Calculated properties

Na2BaSiS4 (#121); diffusion Monte Carlo on cohesion (with LDA's fixed nodes, against r2SCAN); correction by diffusion Monte Carlo to the cohesive energy: 0.02 eV per atom
AgMg2GaTe4 (I-42m), Mg on Ga's site; r2SCAN+rVV10 with HSE06 band edges; transition level above valence band (0/-1): 0.11 eV; transition level below conduction band (0/-1): 2.07 eV
Bi2FeCrO6 (#146); r2SCAN+U and HSE06 (remark: signs depend on the cell's orientation); piezoelectric stress coefficient (e11): -0.45 C/m²; piezoelectric stress coefficient (e14): 0.09 C/m²; piezoelectric stress coefficient (e15): 2.83 C/m²; piezoelectric stress coefficient (e22): 1.42 C/m²; piezoelectric stress coefficient (e31): 2.36 C/m²; piezoelectric stress coefficient (e33): 3.37 C/m²
V2Ni8Ge (#12); r2SCAN; electrons per atom (filled shells, Ge 4p): 3.2; band centre from the Fermi level (filled shells, Ge 4p): -4.83 eV
TiNbAlC (P63mc); r2SCAN; electrons per atom (filled shells, Ti 3d): 2.8; band centre from the Fermi level (filled shells, Ti 3d): -2.45 eV; electrons per atom (filled shells, Nb 4d): 4.1; band centre from the Fermi level (filled shells, Nb 4d): -2.91 eV; electrons per atom (filled shells, Al 3p): 2.2; band centre from the Fermi level (filled shells, Al 3p): -2.76 eV
K2CdSnS4 (#121), under 3 GPa; DSH; calculated smallest direct gap: 4.083 eV
NaHfZrN3 (#12); r2SCAN+D3(BJ)-ATM (remark: doubtful); hole mass (harmonic mean over directions): 0.492 m_e
HfIrNiSi2 (#66); r2SCAN; calculated band gap: 0.00 eV
FeRh4Ga5 (P4/mmm); r2SCAN; states at the Fermi level per eV per atom of its element (Fe 3d): 0.98; states at the Fermi level per eV per atom of its element (Rh 4d): 0.25; states at the Fermi level per eV per atom of its element (Ga 4s): 0.039; states at the Fermi level per eV per atom of its element (Ga 4p): 0.11
BaAlH5 (#33), mobile electrons; HSE06 + spin-orbit coupling; Seebeck coefficient at 600 K (doping 1e+18 per cm³): -719 μV/K; Seebeck coefficient at 600 K (doping 1e+19 per cm³): -521 μV/K; Seebeck coefficient at 600 K (doping 1e+20 per cm³): -325 μV/K; Seebeck coefficient at 600 K (doping 1e+21 per cm³): -142 μV/K
Sc2TaNbO8 (#5), v_Sc^0 defect (site 1 of 2), 24-atom supercell, referenced to the pure elements; LDA (remark: doubtful: it includes the strain energy of another functional's geometry); defect formation energy: 15.21 eV
Ni(C2H8N2)(C2O4) (#12); r2SCAN+rVV10; field gradient Vzz (N): -6.56 ×10²¹ V/m²; field gradient's asymmetry (N): 0.32; quadrupole coupling size (N): 3.24 MHz; highest NQR line (N): 2.69 MHz; field gradient Vzz (Ni): -5.46 ×10²¹ V/m²; field gradient's asymmetry (Ni): 0.02
Co2As (Fm-3m); r2SCAN; mean interband ε2 from 800 to 2500 nm: 21
TlHgAuS2 (#13); r2SCAN+rVV10; field gradient Vzz (Tl): 6.07 ×10²¹ V/m²; field gradient Vzz (S): -4.62 ×10²¹ V/m²; field gradient's asymmetry (S): 0.75; quadrupole coupling size (S): 7.75 MHz; highest NQR line (S): 4.22 MHz
Ca3LaIn2 (#26); r2SCAN; elastic constant (C11): 67.6 GPa; elastic constant (C12): 20.5 GPa; elastic constant (C13): 25.0 GPa; elastic constant (C22): 64.8 GPa; elastic constant (C23): 19.0 GPa; elastic constant (C33): 35.1 GPa
Ti4CrN5 (#166); PET-OMat-S (machine-learned potential); lowest optical phonon at the zone centre (negative if imaginary): 116.5 cm⁻¹
Bi11O16(PO4) (#1); r2SCAN; energy above hull: 65 meV/atom; cohesive energy: 4.02 eV/atom; density: 8.13 g/cm³; formation energy with spin-orbit coupling: -1.204 eV/atom
ZrGe2 (#63); r2SCAN; shear modulus: 80 GPa; Young's modulus: 194 GPa
BaO6Br2 (#15); r2SCAN; energy of formation: -0.79 eV per atom [lab value: formation enthalpy -752.7 kJ/mol, or -0.8668 eV/atom (compiled standard thermochemical table)]
P-3m1 CaMg2N2(0001) on P63/mmc YSF(0001); r2SCAN+rVV10 with HSE06 band edges; valence offset (film less substrate): 1.60 eV; conduction offset (film less substrate): 1.37 eV
GaAl5N5P (#146), Ge_Al defect (site 1 of 3), substitution level 1/10; WC (remark: doubtful: the moment doesn't fit the electron count, so bands are partly filled on this k-mesh); net spin moment of the cell: 0.637 μB; largest spin moment on one atom: 0.157 μB
LaAlO3 (#63), temp. 300 K; r2SCAN; lattice thermal conductivity: 3.9 W/(m K); isotopically pure lattice thermal conductivity: 3.9 W/(m K); lattice thermal conductivity in 100 nm grains: 2.6 W/(m K); lattice thermal diffusivity: 1.9 mm²/s; isochoric heat capacity: 2.07 MJ/(m³ K); heat capacity weighted anharmonic linewidth percent of frequency: 2.5 [lab value: LaAlO3 (R-3c): thermal conductivity 11.5 W/(m K) (295 K, dc heated bar)]
In5GaAs4Sb2 (#25), v_In^0 defect (site 1 of 5), 24-atom supercell; r2SCAN+D3(BJ)-ATM (remark: doubtful: the moment doesn't fit the electron count, so bands are partly filled on this k-mesh); net spin moment of the cell: 1.148 μB; largest spin moment on one atom: 0.248 μB
MnAuO3 (P21/m); r2SCAN+U; net moment: 0.00 μB per atom